Ba3SiO4I2 (C2/c) / DFT-PBE / crystal density 4.66 g/cm^3 / decomposition energy (negative if stable) -34 meV/atom / cohesive energy of the solid 5.20 eV atom⁻¹
AgSrF4 (I4/mcm) / DFT (r2SCAN) / crystal density 4.89 g/cm^3 / decomposition energy (negative if stable) -10 meV/atom / cohesive energy of the solid 4.16 eV atom⁻¹
KAu4In4 (I4/m, no. 87), NM calculation / DFT (r2SCAN) / crystal density 9.24 g/cm^3 / cohesive energy of the solid 2.93 eV atom⁻¹ / electronic DOS g(EF) 0.37 per eV per atom
NaFeCrO5 (P2_1, no. 4) / r2SCAN+U / formation energy from the elements -1.8 eV atom⁻¹
LiNi3O4 (I4/mmm, no. 139) / r2SCAN+U / volume 9 Å^3/atom
cubic K3Sb (Fm-3m) / DFT-PBEsol / lowest q = 0 optical phonon frequency ν_opt (minus sign if imaginary) 63.91 cm^-1 / refractive index difference ne − no 0.000
cubic elpasolite Rb2KCrF6 / DFT-PBE / highest magnetic moment on any atom 2.38 μ_B / μ0M 0.19 T / E(lowest non-FM order) − E(FM) 0.0 meV per magnetic atom
LaPtSi3 (I4mm, no. 107) / linear response in r2SCAN / electron-phonon coupling constant λ 0.40 [experimental value: electron–phonon coupling constant = 0.47 (polycrystal, by McMillan's formula, from Tc and Debye temperature)]
LiBr2 (I4/mmm, no. 139) / DD-r2SCANH with spin-orbit coupling / offset of the lowest direct gap above the band gap computed with DD-r²SCANH 0.00 eV
KP2 (Cmcm, no. 63) / r2SCAN+rVV10 / volume 29 Å^3/atom
MgSiSe3 (P4_2/mnm, no. 136) / r2SCAN+rVV10 / crystal density 3.50 g/cm^3 / decomposition energy (negative if stable) 62 meV/atom / cohesive energy of the solid 3.80 eV atom⁻¹
thallium(I) arsenate (Tl3AsO4) (P6_3, no. 173) / at 0 K, r2SCAN / largest clamped electro-optic coefficient 8.54 pm/V / highest ratio of constant-strain n³r to relative permittivity along the field 4.60 pm/V / maximum clamped electro-optic figure of merit n³r 78.3 pm/V
K3Fe8F24 (Pm-3m, no. 221) / r2SCAN+U+rVV10 / highest magnetic moment on any atom 4.06 μ_B / μ0M 0.07 T / abs((N_↑ − N_↓)/(N_↑ + N_↓)) at EF 100 % / E(lowest non-FM order) − E(FM) -88 meV per magnetic atom
Li3Ru (Cmcm, no. 63) / DFT (r2SCAN) / volume 16 Å^3/atom
Si(SeO3)2 (P21/c) / DFT-PBE / net magnetic moment μ 0.0 Bohr magnetons per atom
rhombohedral antimony selenide (R-3m, no. 166), two-dimensional (2D) nanosheet, 1 ML / PET-MAD-S 1.6 (machine-learned potential) (remark: doubtful: it includes the strain energy of another functional's geometry) / energy of cleavage 0.0 J/m²